Simulation summary

| Formula | Space group | Theory | Remark | Result | experimental value |
|---|---|---|---|---|---|
| Pd₅CoGe₃ | Pmm2 | DFT (r2SCAN) | - | largest atomic moment 1.87 μB; magnetisation 0.00 T; size of the spin polarisation at Fermi level 0.00 %; lead of parallel spins over the best other order -5 meV per magnetic atom | - |
| CuMn15Se15I | Cm | hybrid DFT (HSE06) | - | largest atomic moment 4.39 μB; magnetisation 0.00 T; lead of parallel spins over the best other order -86 meV per magnetic atom | - |
| BaCu4TiO(PO4)4 | P4212 | r2SCAN+U | - | largest atomic moment 0.73 μB; magnetisation 0.00 T; lead of parallel spins over the best other order -4 meV per magnetic atom | ordered moment = 0.8 μB (for Cu, on each Cu site, at 1.5 K, by neutron diffraction, on a powder) |
| Os3O8 | Cmmm | DFT (r2SCAN) | the magnetic order is undecided | largest atomic moment 0.23 μB; magnetisation 0.00 T; size of the spin polarisation at Fermi level 0.00 %; lead of parallel spins over the best other order -3 meV per magnetic atom | - |